Computed values

optB88-vdW predicts that D022 Pt3V (+1.5% axial strain along [110] at fixed cross-section) has a theoretical band-gap energy of 0.00 eV.
LDA gives Mg5SSeTe3 (R3m, no. 160) (uniaxial strain ε = -0.8% along [0001]) a theoretical band-gap energy of 1.44 eV.
AM05 predicts that Au2TiF6 (P-31m) has a theoretical band-gap energy of 0.78 eV.
DD-r2SCANH with spin-orbit coupling gives BaAg2GeS4 (I-42m) a theoretical band-gap energy of 2.09 eV. Measurements on it find a band gap of 2.02 eV (powder, UV-Vis-NIR diffuse reflectance).
mBJ gives InRbSe (Cmcm, no. 63) (uniaxial strain ε = -1% along [010]) a theoretical band-gap energy of 0.53 eV.
r2SCAN predicts that AuNi6Sc12 (Im-3, no. 204) has a theoretical band-gap energy of 0.00 eV.
BEEF-vdW gives the F6K2NaZn(1 1 0) surface (Fm-3m, no. 225) (11.7-Å-thick slab) a theoretical band-gap energy of 0.00 eV.
r2SCAN gives Co4GaV3 (P4/mmm, no. 123) a theoretical band-gap energy of 0.00 eV.
PBEsol predicts that Ni2S2SeSn (C2/m, no. 12) has a theoretical band-gap energy of 0.00 eV.
GW (G0W0@r2SCAN) predicts that Ge2O6Sn3Zn (P4mm, no. 99) (at p = 0.5 GPa) has a theoretical band-gap energy of 1.30 eV.
r2SCAN+D3(BJ) predicts that O2Zr (R-3m, no. 166) has a theoretical band-gap energy of 4.32 eV. Measurements on O2Zr (P21/c) find a band gap of 5.5 eV.
HSE06 predicts that GeP4SnZn2 (I-4, no. 82) (at the lattice parameters of Cd2SnGeP4) has a theoretical band-gap energy of 1.17 eV.
HSE06 predicts that Sr2CuAgAl4Si2 (C2) has a theoretical band-gap energy of 0.00 eV.
HSE06 gives NaCa2Al2(PO4)2(OH)F4·2H2O (P21/m, no. 11) a theoretical band-gap energy of 7.60 eV.
HSE06@PBE predicts that Cd2SSeTe2Zn2 (Amm2, no. 38) (under biaxial strain of -2.4% in the (001) plane) has a theoretical band-gap energy of 1.26 eV.
HSE06 predicts that HfSTe (F-43m, no. 216) has a theoretical band-gap energy of 0.34 eV.
HSE06 gives MgZn3O4 (Pmmm) (on the lattice of MgCd3O4) a theoretical band-gap energy of 1.78 eV. In the lab, Mg0.25Zn0.75O (alloy, wurtzite, P63mc) shows a band gap of 3.8 eV (film, 300 K, optical absorption).
r2SCAN+rVV10 gives MnNa3Pu2Te6 (C2/m, no. 12) a theoretical band-gap energy of 0.00 eV.
HSE06 predicts that NaBC4O8 (Cmcm) has a theoretical band-gap energy of 5.41 eV.
rVV10 gives S6Sn2Zr (R-3, no. 148) (at the lattice parameters of ZrSn2Se6) (remark: doubtful: the gap is so narrow that the bands may be crossed or inverted) a theoretical band-gap energy of 0.05 eV.
HSE06 gives F8IK2Rb (I-4m2, no. 119) a theoretical band-gap energy of 5.46 eV.
HSE06 predicts that In4GaAsSb4 (R3m) (at 1.5 GPa) has a theoretical band-gap energy of 0.00 eV.
HSE06 predicts that Zr5Ti3Pd2Au2 (Imm2) has a theoretical band-gap energy of 0.00 eV.
r2SCAN gives Sc6MgZr (P4/mmm) a theoretical band-gap energy of 0.00 eV.